formula  space group  system  expt.  functional  average volume per atom [Å³ per atom]
zinc-blende aluminium phosphide  -  (111) plane strained biaxially by +1.5%  -  r2SCAN  21.0
TlAgPb2Cl6  R3  -  -  r2SCAN+rVV10  30.0
KNa2AsBr6  R3  -  -  r2SCAN+rVV10  30.8
high-pressure clinoenstatite (magnesium metasilicate)  -  -  MgSiO3 (Pbca): volume = 10.43 Å³/atom (diffraction)  HSE06  10.1
LaY5Bi6  C2/m  -1.6% uniaxial strain along [100]  -  PBEsol  31.0
V2Ag2C  P-3m1  -  -  r2SCAN  13.5
Ca2LaPt2PdGa3  Amm2  -  -  r2SCAN  20.5
Li2BaSnO4  I-42m  -  -  r2SCAN  14.0
Ti2PdCu  P4/mmm  -  -  r2SCAN  14.8
Sc2HfGa6  P6/mmm  -  -  r2SCAN  17.2
TiCoAl2  Cmcm  -  -  r2SCAN  14.3
PbSnS2  R3m  -  -  PBEsol  25.2